Computed values

PBEsol predicts that hcp rhenium has a density of states within about 0.2 eV of the Fermi level of 0.830 states/eV per atom, a mean Fermi velocity of 5.788 10⁵ m/s, a shear modulus (Hill average) of 189.7 GPa, a Young's modulus (Hill average) of 490.3 GPa, an elastic constant C11 of 656.5 GPa and an elastic constant C12 of 289.6 GPa. Experiment gives it a shear modulus of 178 GPa, a Young's modulus of 466 GPa (293 K), a C11 of 616 GPa (hcp) and a C12 of 270 GPa (single crystal, 298 K).

HSE06 predicts that BaPtO3 in Pm-3m has a density of 9.62 g/cm³.